First-principles data

ThPo [No. 221] by PBE → density 11.90 g/cm³, cohesive energy 5.10 eV/atom, states at Fermi level 0.51 per eV per atom
CsLiNpSe2S [No. 63] by r2SCAN → theoretical least direct gap 0.84 eV
LiBiSe2 [No. 156] by HSE06 → theoretical band gap 1.84 eV
hexagonal lithium peroxide [No. 194] by HSE06 → theoretical least direct gap 4.45 eV [lab value: optical gap 3.0 eV (powder, 295 K, UV/Vis diffuse reflectance)]
SrPd2O4 [No. 88], double counting: following, kelvin: 600 by PBEsol+DMFT at 600 K, paramagnetic → paramagnet's gap by DMFT 0.0 eV, mass enhancement by DMFT 1.2, electronic heat capacity coefficient γ by DMFT, per formula unit 13.5 mJ/(mol K²), paramagnet's largest lasting local moment along one axis by DMFT 0.2 μB, largest instantaneous local moment along one axis by DMFT 1.15 μB
calcite-type scandium borate [No. 167] by PBEsol → volume 10.0 Å³/atom [lab value: volume 9.93 Å³/atom (diffraction)]
scheelite-type sodium perrhenate by r2SCAN → bulk modulus 33 GPa
ordered ZnS0.5Te0.5 [No. 160], -1% uniaxial strain along [0001] by PBEsol → elastic constant C13 38.49 GPa, elastic constant C33 116.5 GPa, elastic constant C44 23.71 GPa, energy relative to the unstrained cell 0.878 meV/atom, uniaxial stress, positive in tension -0.982 GPa, Poisson's ratio (Hill average) 0.307
CsKPtC2 [P2/c], 2 + 2 superlattice by PBE (remark: doubtful) → hole mass (harmonic mean over directions) 0.510 m_e
Cs4HgCdTe2 [R-3m] by PBE → formation energy -0.71 eV/atom
Ge3Si3N8 [Pm] by PBE → theoretical band gap 3.29 eV
LaTeI [No. 62], no spin by r²SCAN+rVV10 → volume 35.1 Å³/atom
demicheleite-(Cl) (bismuth sulfide chloride) by r²SCAN, of the electrons alone → birefringence 0.454, refractive index 2.591
AlN/GaN gated with NbC (strain = +0%, barrier thickness = 11 ML, In in channel layer no. 2) by LDA (remark: planes in order from the GaN) → sheet density 21.1 10¹²/cm², mean barrier height 2.13 eV, least buckling of a nitride plane 0.55 Å, depth of the electron gas 3.46 Å, subband splitting 0.838 eV
Pt3B2 [No. 194], no spin by r2SCAN → density 16.40 g/cm³, cohesive energy 6.08 eV/atom, states at Fermi level 0.14 per eV per atom
Cr3S4-type FeTi2S4 [C2/m] by r2SCAN → volume 16.9 Å³/atom
LaMnIn [No. 74] by r2SCAN → formation energy -0.37 eV/atom
Ba5Zn2Th2O11 [No. 139] by r2SCAN → density 7.18 g/cm³, energy above competing phases 36 meV/atom, cohesive energy 5.79 eV/atom
ZrSiC2 [No. 156] by PBEsol → bulk modulus 165 GPa
SnCl3 [No. 5] by HSE06 → theoretical band gap 2.82 eV
YGaN2 [P-4m2], -3% biaxial strain in the (001) plane by PBEsol → elastic constant C13 126.0 GPa, elastic constant C33 227.2 GPa, elastic constant C44 5.68 GPa, energy relative to the unstrained cell 12.44 meV/atom, mean in-plane stress, positive in tension -4.685 GPa, Poisson's ratio (Hill average) 0.435
cupric fluoride [No. 29] by r²SCAN+rVV10 → largest atomic moment 0.75 μB, magnetisation 0.00 T, lead of parallel spins over the best other order -17 meV per magnetic atom [lab value: CuF2 (P21/c): ordered moment 0.75 μB (for Cu, at 1.9 K, by neutron diffraction, on a powder)]
silver sulfide iodide [No. 146] by r²SCAN with spin-orbit coupling → share of the conduction edge's spins on one axis in r2SCAN 36 %, spin splitting at the conduction edge in r2SCAN 0.000 meV, spin splitting at the valence edge in r2SCAN 217 meV, Rashba coefficient of the conduction edge in r2SCAN 0.06 eV Å, valley splitting of the valence edge in r2SCAN 217 meV
indium [No. 139], -2.4% uniaxial strain along [100] by PBEsol → resistivity at 300 K 7.4 μΩ cm [lab value: unstrained In (face-centred tetragonal, I4/mmm): resistivity 8.8 μΩ cm]
CrVO5 [No. 85] by r²SCAN+U+rVV10 → magnetic moment 0.00 μB/atom
Ca2Pd3Ga [No. 166] by PBEsol → resistivity at 300 K of a square wire 8 nm wide 19.6 μΩ cm
La6Ge2As7 [No. 148], no spin by r2SCAN → density 6.07 g/cm³, cohesive energy 4.80 eV/atom, states at Fermi level 0.41 per eV per atom
Li5PrO4 [I-4] by r2SCAN (remark: 4f levels left out) → theoretical band gap 3.03 eV
O3-type sodium chromite by derived from harmonic phonons (r²SCAN+U, with PBEsol+U's Born charges) → harmonic heat capacity per volume at 298 K by r2SCAN+U 3.09 MJ/(m³·K)
rock-salt scandium arsenide [No. 225], at 15 GPa by PBEsol → density of states within about 0.2 eV of the Fermi level 0.137 states/eV per atom, shear modulus (Hill average) 72.53 GPa, Young's modulus (Hill average) 187.1 GPa, elastic constant C11 354.3 GPa, elastic constant C12 45.68 GPa, elastic constant C44 41.38 GPa
BaAgAs [No. 194] by PBE → density 6.25 g/cm³, energy above competing phases -89 meV/atom, cohesive energy 3.27 eV/atom, states at Fermi level 0.00 per eV per atom
ordered Sn0.25Si0.25Ge0.5O2 [No. 10] by PBE → mean distance from Si to its 6 nearest neighbours 1.844 Å, mean distance from Ge to its 6 nearest neighbours 1.923 Å